(100) MgAl2GeN4 surface (I-42m, #121), slab thickness = 6.8 Å by DFT-PBEsol -> work function 5.90 eV
Cs4Ag2AsBi (Amm2, #38) by DFT-HSE06 -> calculated band gap 1.40 eV
KCdRuCl6 (potassium cadmium ruthenium chloride) (P312, #149) by r2SCAN+rVV10 -> electrons per atom (filled shells, Cl 3p) 5.5, band centre from the valence band top (filled shells, Cl 3p) -3.21 eV
SrNi(SO4)2 (R-3, #148) by DFT-HSE06 -> calculated least direct gap 6.03 eV
KRaPS4 (Pnma) by r2SCAN+rVV10 -> energy of formation -1.37 eV/atom
defect chalcopyrite cadmium gallium sulfide (I-4, #82), negative charge carriers (e⁻) by HSE06+SOC -> Seebeck coefficient at 900 K (doping 1e+18 per cm³) -455 μV/K, Seebeck coefficient at 900 K (doping 1e+19 per cm³) -261 μV/K, Seebeck coefficient at 900 K (doping 1e+20 per cm³) -102 μV/K
ordered Ba0.5Sr0.5Zn (R3m, #160), Zn(i)× defect, vs. pure elements, 28 atoms/cell by DFT-r2SCAN -> defect formation energy 0.03 eV
Hf2FePdSb2 (hafnium iron palladium antimonide) (I-42d, #122) by DFT-HSE06 -> elastic constant C44 76.18 GPa, Poisson's ratio (Hill average) 0.284, longitudinal speed of sound in a polycrystal 4.797 km/s, transverse speed of sound in a polycrystal 2.636 km/s, elastic Debye temperature 324.9 K
K4CdAs2 (potassium cadmium arsenide) (R-3m, #166), p-type carriers by r2SCAN+SOC (remark: The undoped crystal's own electrons and holes change the coefficient by 10 μV/K or more up to 10¹⁹ per cm³ at 900 K, and the second set's often at heavier doping and lower temperature too. Those values, of which some even have their sign reversed, hang on the gap, and on giving electrons and holes the same relaxation time. r2SCAN usually makes a gap too narrow. HSE06 gives these bands a gap of 1.28 eV) -> Seebeck coefficient at 300 K (doping 1e+18 per cm³) 743 μV/K, Seebeck coefficient at 300 K (doping 1e+19 per cm³) 544 μV/K, Seebeck coefficient at 300 K (doping 1e+20 per cm³) 347 μV/K, Seebeck coefficient at 300 K (doping 1e+21 per cm³) 153 μV/K
Y3In3HfSe8 (yttrium indium hafnium selenide) (R-3m, #166) by r2SCAN+rVV10 -> band centre from the valence band top (filled shells, Se 4p) -3.44 eV
LaRuAl (Pnma) by DFT-r2SCAN -> electrons per atom (filled shells, Al 3p) 1.9, band centre from the Fermi level (filled shells, Al 3p) -2.82 eV
MgInCrS4 (magnesium indium chromium sulfide) (Imma, #74) by r2SCAN and PBEsol+U -> highest polar longitudinal frequency 398 cm-1
Cs2Sn2ICl5 (Amm2) by r2SCAN+rVV10 -> mean electron mass 0.26 m_e
La-Mn-Co compound La3MnCo8 (R3m, #160) by DFT-r2SCAN -> largest spin moment within a sphere 4.04 μB
cesium trichlorovanadate(II) (P6_3/mmc, #194) by r2SCAN+U+rVV10 -> mean Bader basin volume (Cs) 36.0 Å³, mean Bader basin volume (V) 10.9 Å³, mean Bader basin volume (Cl) 29.0 Å³
B3 beryllium sulphide, +2% (110) biaxial strain by DFT-r2SCAN -> lowest optical phonon at the zone centre (negative if imaginary) 516.9 cm⁻¹, mean lattice thermal conductivity at 300 K 118.8 W/(m K), mean lattice thermal conductivity at 300 K with a single isotope of each element 127.4 W/(m K)
MnRh2ZnSb (P4/nmm) by DFT-PBEsol -> energy of formation -0.27 eV/atom
Ru3CoPt2Ni2 (Pmmm) by DFT-PBEsol -> volume 12.7 Å³/atom
rhodochrosite (manganese(II) carbonate), temperature: 300 by r2SCAN+U (remark: without scattering by spins) -> lattice thermal conductivity in its best direction at 300 K by the Boltzmann equation in r2SCAN+U 6.71 W/(m K), mean lattice thermal conductivity with one isotope of each element at 300 K by the Boltzmann equation in r2SCAN+U 6.68 W/(m K), lattice thermal conductivity along a at 300 K by the Boltzmann equation in r2SCAN+U 6.71 W/(m K), lattice thermal conductivity along b at 300 K by the Boltzmann equation in r2SCAN+U 6.71 W/(m K), lattice thermal conductivity along c at 300 K by the Boltzmann equation in r2SCAN+U 6.53 W/(m K); vs measured: thermal conductivity = 3.85 W/(m K) (polycrystal, 97% dense, 304 K, measured on a machined disk)
cobalt monoxide (R-3m, #166), for T = 600 K by r2SCAN+U -> frequency below which heat is carried (50%) 120 cm-1, frequency below which heat is carried (90%) 285 cm-1
Hf-Ag-Zn compound Hf2AgZn16 (R3m, #160) by DFT-r2SCAN -> resistivity times mean free path along worst axis 21.0 ×10⁻¹⁶ Ω m²
GaCrSe3 (gallium chromium selenide) (Pnma, #62) by DFT-r2SCAN -> volume 24.1 Å³/atom; vs measured: volume = 23.41 Å³/atom (diffraction)
La-Zr compound LaZr3 (P4/mmm, #123) by DFT-PBEsol -> density of states within about 0.2 eV of the Fermi level 1.359 states/eV per atom, mean Fermi velocity 3.508 10⁵ m/s, shear modulus (Hill average) 31.70 GPa, Young's modulus (Hill average) 81.91 GPa, elastic constant C11 125.9 GPa, elastic constant C12 20.02 GPa
C3H9BF3P (P21/m) by r2SCAN+rVV10 -> mean phonon frequency (C) 687 cm-1, mean phonon frequency (H) 1607 cm-1, mean phonon frequency (B) 841 cm-1, mean phonon frequency (P) 452 cm-1, mean phonon frequency (F) 322 cm-1
GeSb4Te4 (P-3m1, #164) by r2SCAN+D4 -> bulk modulus 33 GPa
largely disordered Tl3Hf on amorphous HfSiO4 with 7 O/nm² between them by r2SCAN with HSE06 band edges (remark: a learned potential made the glass; doubtful) -> hole barrier 4.247 eV
eveite (Mn2(AsO4)(OH)), for T = 300 K by r2SCAN+U -> frequency below which heat is carried in 100 nm grains (50%) 57 cm-1, frequency below which heat is carried in 100 nm grains (90%) 159 cm-1
Ba2ZnF6 (P21/c) by r2SCAN shifted to the HSE06 gap -> refractive index at 589 nm (at 25° from a) 1.50, refractive index at 589 nm (at 56° from c) 1.51, refractive index at 589 nm (along b) 1.51
RbTlTe2Se4 (I-42m, #121) by r2SCAN+rVV10 -> volume 30.9 Å³/atom
Bi2S5 (bismuth sulfide) (I4, #79) by r2SCAN+rVV10 -> energy of formation -0.24 eV/atom
Hf-Re compound HfRe (Pm-3m, #221) by vdW-DF3-opt2 -> energy of formation -0.31 eV/atom
In7GaSe20 (Cm) by r2SCAN+rVV10 -> net moment 0.00 μB/atom